Computed values

* NbZn₁₆ (Cmcm): r2SCAN meta-GGA NN Zn–Zn separation 2.47 angstrom, first-neighbor distance r(Nb–Zn) 2.75 angstrom
* Tl₃PO₄ (P6₃): r2SCAN meta-GGA Raman shift Δν̃ of the most intense peak 86 1/cm, % of total integrated Raman intensity in the dominant peak 49, scattering efficiency of the most intense Raman band 450 ×10⁻⁹ per cm per sr, spectrally integrated Raman efficiency (all bands) 910 ×10⁻⁹ per cm per sr, average electronic dielectric constant 4.26
* InTe (Fm-3m): DFT (PBEsol) volume per atom 29.0 Å³/atom [expt.: volume = 29.22 Å³/atom (diffraction)]
* Sr₃PbSe₂S₂ (P4/mmm): r2SCAN+rVV10 bulk modulus B_0 52 GPa